Computed values

Formula; Space group; System; Theory; Result
scandium nickel carbide (Sc3NiC4); #71; -; r2SCAN; "rms displacement along one axis at 298 K (Sc) 0.058 Å; rms displacement along one axis at 298 K (Ni) 0.057 Å; rms displacement along one axis at 298 K (C) 0.067 Å"
wurtzite MgTe; P63mc; pH: 7; a Pourbaix diagram (r²SCAN, with tabulated energies of ions and oxides); "driving force to decompose in water at pH 7 and 1.23 V 4.05 eV per atom; share of its atoms other than O and H that dissolve or leave as gas at pH 7 and 1.23 V 100 %; volume of the solids with oxygen that it turns into at pH 7 and 1.23 V, over its own 0.0"